Crystal  Space group  System  Theory  Estimated energy of Ce³⁺'s lowest 4f-5d absorption [eV]
trigonal Gd₃O(CO₃)₃(OH)  P31c  -  PBEsol ΔSCF, scaled to measurement  3.57
triclinic ordered K₁.₂Li₀.₈BaMgH₆  P1  site: Ba1  PBEsol ΔSCF, scaled to measurement  1.68
monoclinic Mg4 N4 O1 Sr3  C2/m  -  r²SCAN+U ΔSCF, scaled to measurement  1.99
tetragonal Ba1 Ca1 Cs1 H3 S1  I4mm  -  PBEsol ΔSCF, scaled to measurement  2.17
orthorhombic F4 Lu2 O1  Pmc2₁  site: Lu1  PBEsol ΔSCF, scaled to measurement  4.02
orthorhombic Ba2 Ca2 Cl4 F1 H7 Sr2  Pmm2  -  r²SCAN+U ΔSCF, scaled to measurement  1.80